First-principles data

At the r2SCAN level, the XPS Mg 2p signal of Cd2MgSe2S (#36) (reference: magnesium, in space group 194) shows a binding energy relative to the valence band maximum of 49.28 eV, a core-level shift of -0.22 eV, an initial-state BE shift of -1.56 eV and a core-hole screening contribution to the binding energy shift of 1.35 eV. At the r2SCAN+rVV10 level, Np2OBr8 (Immm) shows a Np–O nearest-neighbor distance of 2.03 Å and a Np–Br nearest-neighbor distance of 2.63 Å. According to r2SCAN+rVV10, InAsSe3 (#36) (remark: elastically unstable) has a single-crystal elastic constant C44 of -6.5 GPa, a single-crystal elastic constant C55 of 31.9 GPa and a single-crystal elastic constant C66 of 19.9 GPa. At the r2SCAN+rVV10 level, S on Cl's site in Rb3As2Cl9 (P-3m1) shows an acceptor-related photoluminescence bandwidth (room temperature) of 0.44 eV and a Huang-Rhys factor of the defect of 18.8. According to B3LYP, cubic barium zirconate (#221) (remark: the highest of several) has a zone-center LO phonon frequency of 676 cm-1. According to HSE06+D3, Rb(H2SeO3)(HSeO3) (P212121) has a theoretical bandgap energy of 5.7 eV. As measured, Rb(H2SeO3)(HSeO3) (P212121) has an optical gap of 4.84 eV (single crystal, 293 K, optical absorption edge). According to r2SCAN, Co3CrV2 (#65) has a density of states at the Fermi level of 0.94 per eV per atom. According to HSE06, GaKTe2 (#122) has a volume of 37 Å3/atom. At the r2SCAN level, the (112) surface of CaZn2Ge2 (I4/mmm) (ending in Ge over CaZn2) shows a work function of 4.2 eV. At the r2SCAN+rVV10 with HSE06 band edges level, SiO2(001) (I-42d) on orthorhombic AlGaN2(010) [wurtzite (10-10)] shows a valence band offset of SiO2 with respect to AlGaN2 of -1.69 eV and a conduction band offset of SiO2 with respect to AlGaN2 of 1.74 eV. At the r2SCAN level, Pd6SiAs2 (#189) shows an average QTAIM atomic volume of Pd of 15.8 Å³, an average QTAIM atomic volume of Si of 10.0 Å³ and an average QTAIM atomic volume of As of 15.4 Å³. At the r2SCAN level, CoPt5 (Cmmm) shows a density of 19.38 g/cm^3, an energy relative to the most stable decomposition products of -6 meV per atom, a cohesive energy (E_coh) of 5.63 eV/atom and a DOS at E_F of 0.97 per eV per atom. According to r2SCAN, CuRh2Ca2 (#71) has a volume of 20 Å3/atom. According to r2SCAN0, Sr2SiO4 (Cmc21) (remark: without LO-TO splitting) has a highest Γ-point phonon frequency of 941 cm-1. At the HSE06 level, strontium on the silver site in AuAg3Se2 (#214) shows a (+/0) thermodynamic transition level above the valence band edge of 0.89 eV and a (+/0) thermodynamic transition level below the conduction band edge of 0.00 eV. At the r2SCAN level, ZrY2As3 (#139) shows a color coordinate L* of 66, an a* coordinate in CIELAB color space of -2, a CIE b* of -4 and a C* of 4. According to r2SCAN, Si29.3Ba13.2O28.7N28.7 glass (remark: a learned potential made the glass) has a static dielectric constant ε_0 of 10.2. According to DD-r2SCANH with spin-orbit coupling, Pa2BaO6 (#162) has a DD-r²SCANH direct–fundamental gap difference E_g,dir − E_g of 0.22 eV. According to r2SCAN+U, VOF (vanadium(III) oxyfluoride) (#4) (T = 300 K) has an upper cut-off frequency enclosing 50% of the integrated spectral thermal conductivity κ(ω) of 101 cm-1 and an upper cut-off frequency enclosing 90% of the integrated spectral thermal conductivity κ(ω) of 208 cm-1. At the r2SCAN level, non-crystalline tungsten-zinc (76 at.% W and 24 at.% Zn) (remark: a learned potential made the glass) shows a density of 16.339 g/cm^3, an average coordination number of 12.56, a mean nearest-neighbour bond distance of 2.823 Å and a per-atom formation energy of 0.402 eV/atom. At the HSE06 level, TiLi2NaF8 (#10) shows a theoretical bandgap energy of 4.1 eV. At the TM level, epsilon-Fe2N-type ditungsten carbide shows a volume of 12 Å3/atom. According to r2SCAN+rVV10, CsTl2IrBr8 (P2/m) has a formation enthalpy of -0.8 eV/atom. At the r2SCAN level, the 193Ir Mössbauer spectrum of Au2Ir4B3 (#38) shows a mean IS (vs. metallic Ir) of -0.65 mm/s. At the r2SCAN shifted to the HSE06 gap level, BiTl5F8 (#166) shows a long-wavelength index of refraction of 1.79, an ε_∞ of 3.20, a real part of the complex refractive index at 589 nm of 1.84, a Δn(λ → ∞) of 0.011, a refractive-index anisotropy at 589 nm of 0.010 and an Abbe number of 22. According to r2SCAN+rVV10, Sn2SbTe (#141) has a ρλ along the worst axis of 22.7 ×10⁻¹⁶ Ω m². According to r2SCAN, Al2Y2Ge3 (#12) has a reflectance at 450 nm of 48 %, a reflectance at 550 nm of 48 %, a reflectance at 633 nm of 49 % and a reflectance at 650 nm of 49 %. According to HSE06+SOC, hole carriers in SbB2O4F (#145) has a maximum power factor divided by relaxation time at 300 K of 13 ×10¹⁰ W/(m K² s), a maximum power factor divided by relaxation time at 600 K of 23 ×10¹⁰ W/(m K² s) and a maximum power factor divided by relaxation time at 900 K of 27 ×10¹⁰ W/(m K² s). At the r2SCAN level, MgCeSbN (#129) shows an EFG V_zz (Mg) of -0.019 ×10²¹ V/m², a quadrupole asymmetry parameter for magnesium of 0.00, a magnitude of the Mg quadrupole coupling constant of 0.093 MHz, a maximum magnesium nuclear quadrupole resonance (NQR) frequency of 0.028 MHz, an EFG V_zz (Sb) of 7.15 ×10²¹ V/m² and a quadrupole asymmetry parameter for antimony of 0.00. According to r2SCAN, RuNaO2F2 (#113) has a formation enthalpy of -1.9 eV/atom. At the SevenNet-l3i5 (machine-learned potential) level, PtRhTi2Si2 (#187) (keeping the Ti2RhPtGa2 lattice) shows a wavenumber of the lowest-lying optical phonon at the Brillouin zone centre (negative if imaginary) of -58.26 cm-1. According to optB86b-vdW, orthorhombic germanium selenide (-0.5% isotropic strain within the (001) plane) has a theoretical min. direct gap of 0.839 eV. In experiments on unstrained GeSe (orthorhombic layered, Pnma), the smallest direct gap is 1.21 eV (300 K, photoreflectance).